Calculated properties

Task: estimate the PBEsol result for tetragonal ZrGaAl2 (I4/mmm) (under 10 GPa).
Answer: mean atomic volume 15.9 Å³ per atom

Task: estimate the vdW-DF-cx result for CaNiPN (P4/nmm).
Answer: mean atomic volume 13.3 Å³ per atom

Q: What does r2SCAN give for orthorhombic ZrIr (Cmcm)?
A: The mean atomic volume is 18.3 Å³ per atom.
In experiments on ZrIr (Pm-3m), the volume is 18.26 Å³/atom (diffraction).

Q: What does r2SCAN give for orthorhombic Ti2Rh4SiGe (Cmmm) ((001) plane strained biaxially by +0.75%)?
A: The mean atomic volume is 14.0 Å³ per atom.

Task: estimate the PET-OMAD-S (machine-learned potential) result for hexagonal ZnS (zinc monosulfide) (P6_3mc).
Answer: mean atomic volume 19.2 Å³ per atom
As measured, ZnS (10-layer polytype, P63mc) has a volume of 19.76 Å³/atom (diffraction).

Task: estimate the r2SCAN result for monoclinic RbKAuAs (P2_1/m) ((010) plane strained biaxially by -0.75%).
Answer: mean atomic volume 31.0 Å³ per atom

Task: estimate the N12 result for tetragonal Zr2GeSnO8 (I-4).
Answer: mean atomic volume 10.8 Å³ per atom

Q: What does r2SCAN+rVV10 give for HgCd5Cl12 (C2/m)?
A: The mean atomic volume is 24.8 Å³ per atom.

Task: estimate the r2SCAN result for tetragonal LiAlBPN4 (I-4).
Answer: mean atomic volume 8.3 Å³ per atom

Task: estimate the r2SCAN+rVV10 result for tetragonal Sr4Sn3O10 (I4/mmm).
Answer: mean atomic volume 13.8 Å³ per atom

Q: What does SevenNet-0 (machine-learned potential) give for monoclinic Sn6Se5Te (C2/m) (under 2 GPa)?
A: The mean atomic volume is 27.5 Å³ per atom.

Q: What does r2SCAN give for trigonal NiAgPd2Au2 (P3m1)?
A: The mean atomic volume is 15.9 Å³ per atom.

Task: estimate the r2SCAN result for monoclinic Ca3Co4Ga2 (C2/m).
Answer: mean atomic volume 18.9 Å³ per atom

Q: What does r2SCAN+U+rVV10 give for InCrBr3 (P21/c)?
A: The mean atomic volume is 28.3 Å³ per atom.

Task: estimate the PBEsol result for orthorhombic Pt2Pd3Ni3 (Pmmm).
Answer: mean atomic volume 13.2 Å³ per atom

Task: estimate the BEEF-vdW result for rhombohedral Cu3Tl2SeS (R3m).
Answer: mean atomic volume 23.0 Å³ per atom

Task: estimate the r2SCAN result for cubic WCr2Al (Fm-3m).
Answer: mean atomic volume 13.7 Å³ per atom

Task: estimate the r2SCAN+rVV10 result for Ca4BiAsN (I4mm).
Answer: mean atomic volume 24.8 Å³ per atom

Q: What does r2SCAN+rVV10 give for trigonal FeGa2F9 (P-3c1)?
A: The mean atomic volume is 11.4 Å³ per atom.

Q: What does PBEsol give for TiSiO4 (I41md)?
A: The mean atomic volume is 9.1 Å³ per atom.

Task: estimate the optPBE-vdW result for tetragonal W3Ge (P4/mmm).
Answer: mean atomic volume 15.9 Å³ per atom

Q: What does r2SCAN+rVV10 give for orthorhombic La5PdTe2 (Pbam)?
A: The mean atomic volume is 31.1 Å³ per atom.

Task: estimate the PBEsol result for orthorhombic LuNiIn2 (Cmcm).
Answer: mean atomic volume 19.4 Å³ per atom

Task: estimate the r2SCAN result for cubic CoMnTe (F-43m).
Answer: mean atomic volume 16.6 Å³ per atom